Calculated properties

When SrZnSi2 in Cmcm, #63 is calculated with r²SCAN, the states at the Fermi level per eV per atom of its element (Sr 4d) is 0.25, the states at the Fermi level per eV per atom of its element (Zn 3d) is 0.012 and the states at the Fermi level per eV per atom of its element (Si 3p) is 0.28. We ran r²SCAN+U on CoB2S4O16 in P21/c and found that its formation energy is -1.68 eV per atom. When HfTiNb in C2/m, #12 is calculated with r²SCAN, the formation energy is 0.06 eV per atom. When NiCN2 (nickel carbodiimide) in P63/mmc, #194 is calculated with r²SCAN (remark: without LO-TO splitting), the highest zone-center phonon frequency is 2142 cm⁻¹. As measured, it has a highest zone-centre phonon of 2040 cm⁻¹ (powder, infrared absorption in KBr).